Computed values

Crystal & Symmetry & System & Functional & Result & expt. \\
\hline
Nb$_{2}$WMo$_{2}$ & I4/mmm, No. 139 & - & r²SCAN & unit cell dimension a 3.203 Å; unit-cell parameter c 16.12 Å; density 11.28 g/cm3; average nearest-neighbour interatomic distance 2.758 Å & - \\
PdInSn & P4mm, No. 99 & P = 4 GPa & r²SCAN & unit cell dimension a 3.213 Å; unit-cell parameter c 11.71 Å; density 9.336 g/cm3; average nearest-neighbour interatomic distance 2.901 Å; average distance from the Pd site to its 12 nearest neighbors 2.966 Å & - \\
SrAuZn2Sn & I4mm & - & r²SCAN & unit cell dimension a 4.482 Å; unit-cell parameter c 11.28 Å; density 7.831 g/cm3; average nearest-neighbour interatomic distance 2.804 Å; shortest interatomic distance 2.619 Å & - \\
Ba$_{3}$Zr$_{2}$O$_{6}$ & I4/mmm, No. 139 & - & r²SCAN & unit cell dimension a 4.204 Å; unit-cell parameter c 21.77 Å & - \\
RaPdBr$_{6}$ & R$\bar{3}$m, No. 166 & - & r²SCAN & unit cell dimension a 10.20 Å; unit-cell parameter c 8.436 Å; density 5.325 g/cm3; average nearest-neighbour interatomic distance 2.614 Å & - \\
CsRbAgSb & P2$_{1}$/m, No. 11 & - & HSE06 & unit cell dimension a 6.844 Å; lattice parameter b 6.702 Å; unit-cell parameter c 7.433 Å; density 4.548 g/cm3; average nearest-neighbour interatomic distance 3.262 Å; β angle of the conventional unit cell 106.3 ° & - \\
Ti$_{5}$Ga$_{2}$N$_{3}$ & R$\bar{3}$m, No. 166 & Ti-site Hf (site 1 of 3), Hf doping level: 20% & r²SCAN & unit cell dimension a 3.045 Å; unit-cell parameter c 47.57 Å; avg. dopant–NN distance (6 neighbors) 2.218 Å; relative variation of the volume per atom 4.355 % & - \\
PdNiInSn & P4mm, No. 99 & - & r²SCAN & unit cell dimension a 3.601 Å; unit-cell parameter c 5.457 Å; density 9.354 g/cm3; average nearest-neighbour interatomic distance 2.645 Å; d$_{min}$(Pd–first shell) 2.613 Å; longest Pd bond length in the first coordination shell 3.061 Å & - \\
CH$_{7}$N$_{7}$O$_{4}$ & Pc, No. 7 & P = 1 GPa & r²SCAN+D3(BJ) & unit cell dimension a 3.308 Å; lattice parameter b 7.199 Å; unit-cell parameter c 13.66 Å; density 1.859 g/cm3; average nearest-neighbour interatomic distance 1.115 Å; d$_{min}$(H–first shell) 1.008 Å & CH7N7O4 (Pc): a = 3.599 Å (single crystal, 293 K, single-crystal X-ray diffraction, on the paper's own axes) \\
Ti6RuTeSe & P-6 & - & r²SCAN & unit cell dimension a 7.193 Å; unit-cell parameter c 3.400 Å; density 6.484 g/cm3; average nearest-neighbour interatomic distance 2.599 Å & - \\
LiRuF$_{6}$ & P312, No. 149 & biaxial ε$_{∥}$ = +2.4%, (0001) plane & HSE06 & unit cell dimension a 5.072 Å; unit-cell parameter c 4.615 Å; density 3.585 g/cm3; average nearest-neighbour interatomic distance 1.891 Å; d$_{min}$(Ru–first shell) 1.857 Å; longest Ru bond length in the first coordination shell 1.857 Å & - \\
Mg$_{5}$ZnO$_{6}$ & P$\bar{3}$m1, No. 164 & P = 5 GPa & r²SCAN & unit cell dimension a 2.950 Å; unit-cell parameter c 14.44 Å; density 4.315 g/cm3; average nearest-neighbour interatomic distance 2.080 Å; d$_{min}$(O–first shell) 2.067 Å; longest O bond length in the first coordination shell 2.117 Å & - \\
Sc$_{2}$FeRh$_{5}$B$_{2}$ & P4/mbm, No. 127 & Sc-site Ta, 1 in every 8 substituted & r²SCAN & unit cell dimension a 9.201 Å; unit-cell parameter c 3.088 Å; avg. dopant–NN distance (15 neighbors) 2.830 Å; relative variation of the volume per atom -0.156 % & - \\
TaMnCoGa & F-43m & - & PBEsol & unit cell dimension a 5.871 Å; density 11.96 g/cm3; average nearest-neighbour interatomic distance 2.542 Å; mean Ta–neighbor distance (8 nearest neighbors) 2.542 Å & - \\
Pb$_{3}$SnSe$_{3}$Te & Amm2, No. 38 & - & r²SCAN & unit cell dimension a 4.404 Å; lattice parameter b 12.48 Å; unit-cell parameter c 8.805 Å; density 7.583 g/cm3 & - \\
Mg$_{6}$Pd$_{2}$Zn & P$\bar{3}$m1, No. 164 & - & r²SCAN & unit cell dimension a 4.620 Å; unit-cell parameter c 8.648 Å; density 4.404 g/cm3; average nearest-neighbour interatomic distance 2.719 Å & - \\